crystal, space group, system, theory, remark, result, lab value
Mn3Se4, Fd-3m, -, PET-OMat-S (machine-learned potential), -, Hill-averaged shear modulus GH 15.30 GPa; Hill Young's modulus EH 42.53 GPa; C11 72.21 GPa; C12 60.33 GPa; C44 28.23 GPa; Poisson's ratio (Voigt–Reuss–Hill average) 0.390, -
ZnSiO3 (zinc metasilicate), Pnma, "(001)-oriented surface, 9.6-Å-thick slab", HISS, doubtful: it includes the strain energy of another functional's geometry, surface energy per unit area 1.36 J/m2, -
CsAgCuCl4, P21/m, -, r2SCAN+U+rVV10, -, mean Bader atomic volume of cesium 36.6 Å³; mean Bader atomic volume of silver 19.1 Å³; mean Bader atomic volume of copper 12.0 Å³; mean Bader atomic volume of chlorine 29.2 Å³, -
ScRuIrSi2, I-4m2, -, r2SCAN, -, volume per atom 15.6 A^3/atom, -
K3Rh(C2O4)2Cl2·4H2O, C2/m, -, r2SCAN, -, calculated direct band gap 2.46 eV, -
CsSnPO4, Pnma, -, r2SCAN, -, Cs-site Vzz 10.0 ×10²¹ V/m²; η of the EFG at Cs 0.67; Cs quadrupolar coupling constant CQ (absolute value) 0.830 MHz; highest pure quadrupole resonance frequency of cesium 0.169 MHz; Sn-site Vzz -24.0 ×10²¹ V/m²; η of the EFG at Sn 0.04, -
amorphous Ta54Ga25Zr21 oxide, -, -, r2SCAN with HSE06's shift, a learned potential made the glass, calculated band gap energy by the Tauc method 4.864 eV; index of refraction (n) for 633 nm light 2.063, -
RhGeSb, P21/c, 121Sb Mössbauer spectrum, r2SCAN, -, isomer shift (IS) at the Sb site relative to InSb -0.74 mm/s; quadrupolar coupling constant at the Sb nucleus 4.75 mm/s; Sb-site Vzz -10.8 ×10²¹ V/m²; η of the EFG at Sb 0.62, -
CuAsS, P-3m1, -, HSE06, -, minimum optical phonon frequency ω_min at the Γ point (imaginary modes negative) 54.21 cm-1, -
Cd4HgSeTe4, I-4, -, HSE06, -, calculated energy band gap 1.14 eV, -
C30H20Co2N6O8, P-1, -, r2SCAN+rVV10, -, elastic tensor component C44 8.0 GPa; elastic tensor component C55 10.7 GPa; elastic tensor component C66 6.2 GPa; elastic tensor component C14 0.5 GPa; elastic tensor component C15 -0.5 GPa; elastic tensor component C16 -4.7 GPa, -
pyrochlore Lu2V2O7, -, -, r2SCAN+U, -, Curie temperature TC 60 K; mean-field critical temperature 86 K; ΘCW 86 K; bandwidth of spin-wave excitations 59 meV; stiffness constant D in the magnon dispersion E = Dq² 103 meV Å²; A_exch 0.68 pJ/m, "Curie temperature = 72 K (by low-field magnetisation measurements, on a polycrystal), Curie-Weiss temperature = 97.4 K (from the high-temperature magnetic susceptibility, on a powder)"
RbAlP2Se7, C2, -, r2SCAN+rVV10, -, shortest P–Se distance 2.18 Å; shortest Al–Se distance 2.54 Å; shortest Rb–Se distance 3.51 Å, -
CoGaAlO4, P4122, -, r2SCAN+U, -, Co-site Vzz -11.8 ×10²¹ V/m²; η of the EFG at Co 0.44; Co quadrupolar coupling constant CQ (absolute value) 120 MHz; highest pure quadrupole resonance frequency of cobalt 25.1 MHz; Ga-site Vzz 1.92 ×10²¹ V/m²; η of the EFG at Ga 0.32, -
Ti4Ru3Rh, Pmmm, -, r2SCAN, -, ⟨ε2^inter⟩ (800–2500 nm) 30, -
Sc3HfTiN5, R3m, -, PBEsol, -, K0 241 GPa, -